First-principles data

[DFT-r2SCAN] LaPdPt2Ga2 (P-3m1): unscreened plasma energy of free electrons = 4.82 eV, least unscreened plasma energy over polarisations = 2.93 eV, lowest plasmon = 12.37 eV, plasmonic quality −ε1/ε2 at 633 nm = 0.27, sunlight absorbed by an opaque piece = 37 %, daylight through a 10 nm film = 29 %
[HSE06 with spin–orbit coupling] interface of Hg0.5625Zn0.1875Cd0.25Te with Hg0.0625Cd0.4375Mg0.5Te on a (001) Zn0.0625Mg0.9375Te substrate: electron barrier from the first layer into the second = 0.993 eV, hole barrier from the first layer into the second = 0.550 eV, theoretical first layer's gap = 0.405 eV, theoretical second layer's gap = 1.948 eV
[DFT-r2SCAN] Ba2PdO3 (Immm), (101) surface, ending in Ba over O, from the bulk band edges: surface electron affinity = 1.75 eV
[DFT-r2SCAN] potassium lithium yttrium fluoride (KLiYF5) (P2_1/c, #14): electronic permittivity = 2.14, ionic permittivity = 4.50, refractive index = 1.46, birefringence = 0.014, reflectance below the gap = 0.035, electronic polarisability = 7.11 Å³ per formula unit
[BLYP] Y3SbO7 (Cmcm, #63), bismuth atom occupying an antimony lattice site, 1 in 4 (remark: doubtful: it includes the strain energy of another functional's geometry): substitution energy = 2.71 eV
[r2SCAN+rVV10] PtAsS4 (C2/m, #12), at 600 K (remark: metallic, and in good metals electrons carry most of the heat; the lattice part leaves out scattering by electrons, so may be too high): lattice thermal conductivity (a) = 0.75 W/(m K), lattice thermal conductivity (b) = 4.3 W/(m K), lattice thermal conductivity (c) = 5.7 W/(m K)
[DFT-r2SCAN] NbW4 (C2/m, #12): unscreened plasma energy of free electrons = 7.09 eV, least unscreened plasma energy over polarisations = 6.99 eV, lowest plasmon = 15.44 eV, plasmonic quality −ε1/ε2 at 633 nm = 0.10, sunlight absorbed by an opaque piece = 36 %, daylight through a 10 nm film = 20 %
[r2SCAN0] CaZn2N2 (P-3m1, #164): theoretical least direct gap = 2.89 eV; vs experiment: band gap 1.9 eV (crystalline CaZn2N2, powder, 300 K, optical absorption)
[r2SCAN+rVV10] Cs3Rb(SeO3)2 (P-3m1, #164): volume = 23.2 Å³/atom
[r2SCAN+U and HSE06] Ni3FeSe4 (P-43m, #215): static dielectric constant = 9.7
[DFT-r2SCAN] NiRu4Ir5 (P4/mmm, #123): Curie temperature = 44 K, mean field temperature = 85 K, Curie Weiss temperature = 85 K, magnon bandwidth = 134 meV
[DFT-PBEsol] CdZnS2 (Pmn2_1, #31), on the lattice of HgZnS2 (remark: without LO-TO splitting): highest zone-center phonon frequency = 315 cm-1